- olivine S4Tm2Zn: revPBE+D3 (remark: 4f levels left out) calculated band-gap energy 2.37 eV [measured: band gap = 3.6 eV (olivine type)]
- As2In4NP (P-4m2): HSE06 calculated band-gap energy 0.00 eV
- B4 MgSe: GLLB-SC calculated band-gap energy 4.99 eV [measured: MgSe (zincblende, F-43m): band gap = 4.0 eV]
- ullmannite-type NiSbSe: r2SCAN calculated band-gap energy 0.00 eV
- FeTa2V (Fm-3m): HSE06 calculated band-gap energy 0.00 eV
- As4LaSc3Se4 (Pm), +2.25% (010) biaxial strain: M06 calculated band-gap energy 1.08 eV
- Cs2F5FeKO (I4mm): HSE06 calculated band-gap energy 3.66 eV
- AgCrSe2 (P63/mmc): HSE06 calculated band-gap energy 1.25 eV [measured: AgCrSe2 (ordered layered phase, R3m): band gap = 0.5 eV (single crystal, optical conductivity from reflectivity)]
- La32N31S (Pm-3m): r2SCAN calculated band-gap energy 0.00 eV
- Sn2Ge2S2TeSe (Pm): DD-r2SCANH calculated band-gap energy 1.24 eV
- CaO4PbRb2 (P2/m): HSE06 calculated band-gap energy 2.47 eV
- NaAgCO3 (C2/c): HSE06 calculated band-gap energy 3.52 eV
- akimotoite (MgO3Si): HSEsol calculated band-gap energy 8.32 eV [measured: MgO3Si (enstatite, Pbca): band gap = 8.8 eV (300 K, normal-incidence specular reflectance)]
- Br6Rb4Sn (R-3c): HSE06 calculated band-gap energy 4.10 eV
- GeCu (P63/mmc): PBEsol calculated band-gap energy 0.00 eV
- cinnabar-type HgO, +1.5% (10-10) biaxial strain: DSH calculated band-gap energy 3.33 eV [measured: unstrained HgO (montroydite, Pnma): band gap = 1.9 eV]